Al2MgO4 spinel, biaxial ε_∥ = -1.5%, (001) plane; DFT-LDA (remark: doubtful); directionally averaged hole effective mass (harmonic mean) 2.029 m_e
AlGa2P2As in I-4m2; DFT-LDA; calculated minimum vertical band gap 1.371 eV
scheelite-type LuVO4 in I41/a; r2SCAN meta-GGA; calculated density 7.09 g cm⁻³; energy above the convex hull of competing phases 21 meV atom⁻¹; atomization energy per atom 6.62 eV/atom [expt.: LuVO4 (zircon-type, I41/amd): density = 6.266 g/cm³ (single crystal, 296 K, X-ray density, single-crystal X-ray diffraction)]
AlYO3 in P3m1; DFT (PBEsol) (remark: without LO-TO splitting); ω_max(Γ) 730 cm^-1
thorium nickel carbide (Th2NiC2) in I4/mmm; DFT (PBEsol); electron-phonon resistivity at 300 K along the direction of highest conductivity 21.29 μΩ cm; resistivity anisotropy ρ_max/ρ_min 1.52; resistivity due to phonon scattering at 77 K, calculated with Ziman's formula 2.78 μΩ cm; phonon-limited TCR at 300 K 0.44 % per K; Drude transport lifetime τ_tr at T = 300 K 25.5 fs; DFT-PBEsol intraband plasma frequency 2.64 eV
HgSb2S4 in C2/m; r2SCAN+rVV10; net spin moment 0.00 μB per atom
Mg2Cu2Se2S in R3m; HSEsol; formation energy per atom -0.95 eV/atom
cesium magnesium bromide (Cs2MgBr4) in Pnma; DD-r2SCANH with spin-orbit coupling; calculated band gap 7.26 eV
magnesium zinc phosphide (Mg2ZnP2) in P-3m1; r2SCAN meta-GGA; calculated band gap 1.27 eV
Li-Sr-Hg compound Li12SrHg in Fm-3c; r2SCAN meta-GGA; planar-surface α_s 9 %; −ε_1/ε_2 at 555 nm 6.95; power reflection coefficient at 555 nm 92 %; visible light transmittance of a film 10 nm thick 69 %; absolute reflectance anisotropy between polarizations at 555 nm 0 points; plasma frequency anisotropy ω_p,mid/ω_p,max along the principal axes 1
Ta3Hf2Ge3C in P63/mcm; r2SCAN meta-GGA; calculated density 13.23 g cm⁻³; energy above the convex hull of competing phases 127 meV atom⁻¹; atomization energy per atom 6.75 eV/atom; DOS at E_F 0.55 per eV per atom
D022 Al3Ti, biaxial ε_∥ = -0.75%, (001) plane; SevenNet-l3i5 (machine-learned potential) (remark: without LO-TO splitting); ω_max(Γ) 334 cm^-1
BiP3O9 in P21/c; r2SCAN meta-GGA; volume per atom 13.2 Å^3/atom [expt.: volume = 13.07 Å³/atom (diffraction)]
AlInPAs in Pmm2, biaxial ε_∥ = -0.5%, (001) plane; RPBE; volume per atom 25.3 Å^3/atom
TiHfCAs in P4/mmm; DFT (PBEsol); calculated density 8.677 g cm⁻³; mean nearest-neighbor separation 2.384 Å; unit-cell edge length a 3.546 Å; length of lattice vector c 4.769 Å; mean distance between the arsenic site and the 6 closest atoms 2.466 Å
alpha-Ta2C in P-3m1; DFT (PBEsol); unit-cell edge length a 3.094 Å; length of lattice vector c 4.919 Å; calculated density 15.22 g cm⁻³; mean nearest-neighbor separation 2.178 Å [expt.: a = 3.104, c = 4.941 Å (Mo2C type, pseudohexagonal), density = 15.1 g/cm³ (298 K)]